Simulation summary

Within PET-OMAD-S (machine-learned potential), ordered Si₀.₅Sn₀.₅ (space group P6̄m2) (at 2 GPa) is found to have a min. optical phonon freq. at Γ (imag. as negative) of 41.43 cm^-1, a κl,avg (300 K) of 30.09 W/(m K), a phonon thermal conductivity κph in the plane normal to c at 300 K of 32.01 W/(m K), a c-axis lattice thermal conductivity at 300 K of 26.24 W/(m K) and a direction-averaged lattice contribution to the thermal conductivity at 300 K with every element isotopically pure of 33.66 W/(m K).
Within PET-OMat-S (machine-learned potential), Hg₃Se₂Te (space group P3m1) is found to have a min. optical phonon freq. at Γ (imag. as negative) of 19.15 cm^-1.
MgCd2HgSe4 (space group I-42m) (-1.2% biaxial strain in the (001) plane) was studied in HSE06 hybrid DFT, where its min. optical phonon freq. at Γ (imag. as negative) equals 37.21 cm^-1.
LiAg2Al3O6 (space group C2/m) (on the lattice of LiAg2Ga3O6) was studied in r2SCAN meta-GGA, where its min. optical phonon freq. at Γ (imag. as negative) equals 106.6 cm^-1, its mean high-frequency relative permittivity equals 4.194 and its orientationally averaged refractive index in the long-wavelength limit equals 2.048.
HfV4W (space group F-43m) (on the lattice of TiV4W) was studied in GGA-PBEsol, where its min. optical phonon freq. at Γ (imag. as negative) equals 159.8 cm^-1.
As₅In₈PSb₂ (space group R3m) was studied in GGA-PBEsol (remark: metallic, and in good metals electrons carry most of the heat; the lattice part leaves out scattering by electrons, so may be too high), where its min. optical phonon freq. at Γ (imag. as negative) equals 20.35 cm^-1, its κl,avg (300 K) equals 8.054 W/(m K), its phonon thermal conductivity κph in the plane normal to c at 300 K equals 8.674 W/(m K), its c-axis lattice thermal conductivity at 300 K equals 6.813 W/(m K) and its direction-averaged lattice contribution to the thermal conductivity at 300 K with every element isotopically pure equals 8.073 W/(m K).
Within MACE-MPA-0 (machine-learned potential), Cu₄P₃Rb (space group R3̄m) is found to have a min. optical phonon freq. at Γ (imag. as negative) of 58.96 cm^-1.
Within r2SCAN meta-GGA, AuIRb₂ (space group R3m) is found to have a min. optical phonon freq. at Γ (imag. as negative) of 41.15 cm^-1.
Fe₂GaMn (space group Fm3̄m) (on the lattice of MnFe2Si) was studied in GGA-PBEsol, where its min. optical phonon freq. at Γ (imag. as negative) equals 252.3 cm^-1.
Within r2SCAN meta-GGA, MgRh₂W (space group P4/mmm) is found to have a min. optical phonon freq. at Γ (imag. as negative) of 135.6 cm^-1.
GaInSTe (space group P3̄m1) was studied in r2SCAN+D3(BJ), where its min. optical phonon freq. at Γ (imag. as negative) equals 19.65 cm^-1.
Within HSE06 hybrid DFT, InTeZn₅ (space group P4/mmm) is found to have a min. optical phonon freq. at Γ (imag. as negative) of -34.38 cm^-1.
Within HSE06 hybrid DFT, Au₂In₂Sb (space group P3̄m1) is found to have a min. optical phonon freq. at Γ (imag. as negative) of 49.04 cm^-1.
Within GGA-PBEsol, Pt₂SnY₂ (space group Immm) is found to have a min. optical phonon freq. at Γ (imag. as negative) of 67.93 cm^-1, an electron-phonon coupling strength λ of 0.418 and an electron MFP at 300 K of 5.138 nm.
Within GGA-PBEsol, ordered Hf₀.₇₅Zr₀.₂₅S₂ (space group P2/m) (remark: doubtful: the cell's symmetry or starting geometry may have kept it from a lower structure) is found to have a min. optical phonon freq. at Γ (imag. as negative) of 11.66 cm^-1.
Within bond-order (force field), wurtzite gallium(III) arsenide (+6.75% shear strain between [0001] and [11-20]) is found to have a min. optical phonon freq. at Γ (imag. as negative) of 91.77 cm^-1.
tungsten (space group Pm3̄n) (+1.2% biaxial strain in the (110) plane) was studied in HSE06 hybrid DFT, where its min. optical phonon freq. at Γ (imag. as negative) equals 94.76 cm^-1.
AlBInSb₃ (space group Pmn2₁) was studied in GGA-PBEsol, where its min. optical phonon freq. at Γ (imag. as negative) equals 30.71 cm^-1.
Within r2SCAN meta-GGA, Cu₃PtTa₂ (space group R3̄m) is found to have a min. optical phonon freq. at Γ (imag. as negative) of 71.20 cm^-1.
In experiments on unstrained BeO (P63mc), the thermal conductivity is 370 W/(m K) (300 K). In experiments on unstrained BeO (bromellite, P63mc), the thermal conductivity is 370 W/(m K) (in the basal plane). wurtzite beryllia (+3.6% shear strain between [11-20] and [0001]) was studied in r2SCAN meta-GGA, where its min. optical phonon freq. at Γ (imag. as negative) equals 337.2 cm^-1, its κl,avg (300 K) equals 331.9 W/(m K), its phonon thermal conductivity κph in the plane normal to c at 300 K equals 334.8 W/(m K), its c-axis lattice thermal conductivity at 300 K equals 326.2 W/(m K) and its direction-averaged lattice contribution to the thermal conductivity at 300 K with every element isotopically pure equals 339.2 W/(m K).
CsKAuBi (space group Ama2) was studied in r2SCAN meta-GGA, where its min. optical phonon freq. at Γ (imag. as negative) equals 28.28 cm^-1.
Within optB88-vdW, CsIrTe₂ (space group P6₃/mmc) is found to have a min. optical phonon freq. at Γ (imag. as negative) of 26.15 cm^-1.
Within GGA-PBEsol, MgYAu2Cd2 (space group P-3m1) (+0.5% biaxial strain in the (0001) plane) is found to have a min. optical phonon freq. at Γ (imag. as negative) of 51.62 cm^-1.
Br₆Li₂Ru (space group R3̄) was studied in rVV10, where its min. optical phonon freq. at Γ (imag. as negative) equals 60.09 cm^-1.
orthorhombic NiGe (space group Pnma) was studied in MACE-MPA-0 (machine-learned potential), where its min. optical phonon freq. at Γ (imag. as negative) equals 96.02 cm^-1.
Within GGA-PBEsol, MoSi2-type AlAu₂ (space group I4/mmm) is found to have a min. optical phonon freq. at Γ (imag. as negative) of 91.97 cm^-1.
Within r2SCAN meta-GGA, AuIrPtTi (space group Pmmm) is found to have a min. optical phonon freq. at Γ (imag. as negative) of 78.32 cm^-1.
anti-rutile dititanium nitride (-1.5% uniaxial strain along [110]) was studied in GFN1-xTB (tight binding), where its min. optical phonon freq. at Γ (imag. as negative) equals -140.8 cm^-1.
In3AlBi4 (space group P-4m2) was studied in PET-OMat-S (machine-learned potential), where its min. optical phonon freq. at Γ (imag. as negative) equals 20.86 cm^-1, its κl,avg (300 K) equals 5.048 W/(m K), its phonon thermal conductivity κph in the plane normal to c at 300 K equals 5.273 W/(m K), its c-axis lattice thermal conductivity at 300 K equals 4.597 W/(m K) and its direction-averaged lattice contribution to the thermal conductivity at 300 K with every element isotopically pure equals 5.049 W/(m K).
Li₂S₂ScSe₂Tl (space group P1) (-0.75% uniaxial strain along [010]) was studied in HSE06 hybrid DFT, where its min. optical phonon freq. at Γ (imag. as negative) equals 66.02 cm^-1.
Within GGA-PBEsol, Ba2Ag2In (space group Immm) is found to have a min. optical phonon freq. at Γ (imag. as negative) of 67.63 cm^-1, an electron-phonon coupling strength λ of 0.418 and an electron MFP at 300 K of 4.759 nm.
BaMgAu (space group P4/nmm) was studied in WC (remark: doubtful: it relaxed to a cell whose proportions differ from the given one's by over 8%), where its min. optical phonon freq. at Γ (imag. as negative) equals 54.38 cm^-1.